Calculated properties

[r2SCAN] CsTl2Sc3F12 (space group R-3m): energy above hull = 16 meV/atom, cohesive energy = 5.15 eV/atom, density = 4.41 g/cm³, formation energy with spin-orbit coupling = -3.600 eV/atom
[HSE06] Sc4Ba3O9 (space group R-3m), Ba on the Sc site (BaSc), Wyckoff position 6c at (0, 0, 0.16) (remark: further charges may be stable): transition level above valence band (0/-1) = 1.11 eV, transition level below conduction band (0/-1) = 3.84 eV
[PET-MAD-S 1.6+D3(BJ) (machine-learned potential)] Cd4Mg3Se2Te5 (space group R3m), on the lattice of Hg4Mg3Se2Te5: lowest optical phonon at the zone centre (negative if imaginary) = 17.27 cm⁻¹
[HSE06] Fe2LiP3O10 (space group P2_1/m): theoretical band gap = 4.02 eV
[r²SCAN-L] pyrite-type SiAs2 (space group Pa-3): lattice constant a = 6.083 Å; vs experiment: a = 6.023 Å (diffraction)
[r²SCAN+U] Co3Cu2O8 (space group P-1): elastic constant (C24) = -15.9 GPa, elastic constant (C25) = -4.2 GPa, elastic constant (C26) = 6.5 GPa, elastic constant (C34) = -7.5 GPa, elastic constant (C35) = -9.8 GPa, elastic constant (C36) = -3.1 GPa
[r2SCAN] Ga5RhY (space group P4/mmm): mean Bader charge (Y) = 1.51 e, mean Bader charge (Rh) = -1.08 e, mean Bader charge (Ga) = -0.09 e
[r2SCAN] Ga2Mg3Y (space group P6/mmm): shear modulus = 34 GPa, Young's modulus = 85 GPa
[r2SCAN] Zn3P2S8(111) (space group P-4n2), 4 S termination above 3 Zn, from the bulk band edges: surface ionization energy = 6.27 eV
[r²SCAN+rVV10] ordered Ga0.5Al0.5F2 (space group C2/m): density = 3.67 g/cm³
[r²SCAN + SOC] Th2N2S (space group P-3m1): undoped carriers of each sign (900 K) = 5e+15 per cm³
[r²SCAN+U] AlGaNiO4 (space group Imma): energy above hull = 0.0 meV/atom, density = 5.39 g/cm³